Calculated properties

| crystal | space group | case | method | remark | result | lab value |
|---|---|---|---|---|---|---|
| rhombohedral CsPbF$_{3}$ | - | - | r2SCAN meta-GGA | - | electronic dielectric permittivity ε$_{el}$ (r2SCAN meta-GGA) 2.79 | - |
| YCuAsI | P-3m1 | - | r2SCAN meta-GGA | - | calculated density 5.63 g/cc; ΔE vs. competing phases 21 meV atom⁻¹; cohesive energy 4.18 eV/atom | - |
| Pd$_{5}$CdSe | P4/mmm, tetragonal | - | r2SCAN meta-GGA | - | elastic shear modulus 46 GPa; Young modulus 126 GPa | - |
| BaSn | Cmcm | - | r2SCAN meta-GGA | - | volume per atom 40.0 Å³/atom | volume 38.53 Å³/atom (diffraction) |
| TlFeF$_{4}$ | P4/mmm, tetragonal | - | r2SCAN meta-GGA | - | ΔE$_{f}$ -2.41 eV/atom | - |
| ScSeI | Pmmn, orthorhombic | - | HSE06 hybrid DFT | - | calculated smallest direct band-gap energy E$_{g}$,dir 2.39 eV | - |
| LuAuSn | P$\bar{6}$m2, hexagonal | no spin | r2SCAN+rVV10 | - | ΔE$_{f}$ -0.77 eV/atom | - |
| delta-Ni2Al3 | P-3m1 | - | r2SCAN meta-GGA | - | net magnetization 0.00 Bohr magnetons per atom | - |
| β-LiPb | Pm-3m | - | MS2 | - | volume per atom 21.5 Å³/atom | volume 21.84 Å³/atom (diffraction) |
| Na$_{3}$CrO$_{4}$ | I$\bar{4}$2m, tetragonal | - | r2SCAN+U | - | calculated density 2.64 g/cc | - |
| Hf$_{2}$ZrNbO$_{8}$ | P2, monoclinic | - | DFT (PBEsol) | doubtful | near-Fermi-level density of states (DOS, window half-width ≈ 0.4 eV) 0.334 states/eV per atom | - |
| LiRaI$_{3}$ | Cmcm, orthorhombic | - | r2SCAN+rVV10 | - | net magnetization 0.00 Bohr magnetons per atom | - |
| In2PAs | R-3m | - | DFT (PBEsol) | - | (ρλ)_avg over directions 9.747 10⁻¹⁶ Ω m²; product of resistivity and electron mean free path in the ab plane 9.874 10⁻¹⁶ Ω m²; (ρλ)_c 9.501 10⁻¹⁶ Ω m²; ν$_{VRH}$ 0.317; longitudinal wave speed c$_{L}$ in a polycrystal 4.309 km s⁻¹; isotropic aggregate V$_{S}$ 2.229 km s⁻¹ | - |
| KBeB$_{3}$N$_{4}$ | Pmma, orthorhombic | temperature: 300 | Boltzmann equation in r2SCAN | - | mean κ$_{lat}$ at T = 300 K obtained by solving the phonon Boltzmann equation with r2SCAN force constants 22.07 W/(m K); mode-averaged phonon linewidth normalized by frequency at 300 K with the r2SCAN meta-GGA 4.0 %; off-diagonal share of the lattice thermal conductivity at 300 K from r2SCAN Boltzmann transport 1 % | - |
| rock-salt CeC | - | - | r2SCAN+rVV10 | - | net magnetization 0.00 Bohr magnetons per atom | - |
| antiperovskite Sc$_{3}$SnC | - | - | r2SCAN meta-GGA | - | net magnetization 0.00 Bohr magnetons per atom | - |
| NaP$_{3}$ | R$\bar{3}$m, rhombohedral | - | WC | - | wavenumber of the lowest-lying optical phonon at the Brillouin zone centre (negative if imaginary) 54.12 cm-1 | - |
| Be-doped BAs (10^18.95 cm⁻³) grown at 900 °C with an anion share of 1 | - | - | VASP (PBEsol with hybrid band edges) | - | log10 p (cm^-3) 18.95; dopant chemical potential relative to saturation -0.128 eV | - |
| AgBaAs | P$\bar{6}$m2, hexagonal | - | MS2 | - | near-Fermi-level density of states (DOS, window half-width ≈ 0.2 eV) 0.159 states/eV per atom; mean Fermi speed 2.037 10⁵ m/s | - |
| CaMgGe$_{2}$O$_{6}$ | R$\bar{3}$, rhombohedral | - | PET-OMAD-S (machine-learned potential) | - | volume per atom 12.3 Å³/atom | - |
| EuCuBeSi$_{2}$ | I$\bar{4}$m2, tetragonal | - | r2SCAN meta-GGA | - | ΔE$_{f}$ -0.43 eV/atom | - |
| MgPt$_{2}$Ga | I4/mmm, tetragonal | - | r2SCAN meta-GGA | - | calculated density 13.46 g/cc; cohesive energy 4.78 eV/atom; N(E$_{F}$) 0.20 per eV per atom | - |
| BaMgS$_{2}$ | I$\bar{4}$2d, tetragonal | - | HSEsol | - | calculated smallest direct band-gap energy E$_{g}$,dir 3.76 eV; calculated density 3.59 g/cc; ΔE vs. competing phases 128 meV atom⁻¹ | - |
| VO(PO4) | P4/n | - | DD-r2SCANH | - | calculated VBM–CBM gap 4.43 eV | - |
| Mg$_{2}$IrPt$_{2}$Zn | P4/mmm, tetragonal | - | r2SCAN meta-GGA | - | ΔE$_{f}$ -0.63 eV/atom | - |
| AgCoBr$_{3}$ | R3c, rhombohedral | - | r2SCAN+U+rVV10 | - | net magnetization 0.00 Bohr magnetons per atom | - |
| Rb$_{2}$(CO$_{2}$)$_{2}$(C$_{2}$O$_{4}$) | C2/m, monoclinic | - | HSE06 hybrid DFT | - | net magnetization 0.00 Bohr magnetons per atom | - |
| Mg$_{4}$TeSe$_{3}$ | Cm, monoclinic | - | PET-OMAD-S (machine-learned potential) | - | polycrystalline shear modulus in the Voigt-Reuss-Hill approximation 12.56 GPa; polycrystalline Young's modulus (Hill) 34.35 GPa; maximum phonon frequency at Γ (simulation cell) 297.1 cm-1; formation energy referenced to the P63mc phases of MgTe and MgSe 14.4 meV atom⁻¹; ν$_{VRH}$ 0.368; longitudinal wave speed c$_{L}$ in a polycrystal 4.175 km s⁻¹ | - |
| Y$_{3}$Ni$_{2}$Rh$_{2}$Pb$_{13}$ | P4$_{2}$32, cubic | - | r2SCAN meta-GGA | - | calculated density 10.98 g/cc; ΔE vs. competing phases 77 meV atom⁻¹; cohesive energy 3.69 eV/atom; N(E$_{F}$) 0.40 per eV per atom | - |
| LaPdSi3 | I4mm | - | r2SCAN, from the optical spectrum | - | free-carrier plasma frequency ω$_{p}$ 4.76 eV | - |
| Na$_{3}$NbO$_{4}$ | C2, monoclinic | - | r2SCAN meta-GGA | - | net magnetization 0.00 Bohr magnetons per atom | - |
| Ca$_{3}$ReC$_{3}$ | P6$_{3}$/m, hexagonal | - | r2SCAN meta-GGA | - | calculated density 4.26 g/cc; cohesive energy 5.24 eV/atom; N(E$_{F}$) 0.26 per eV per atom | - |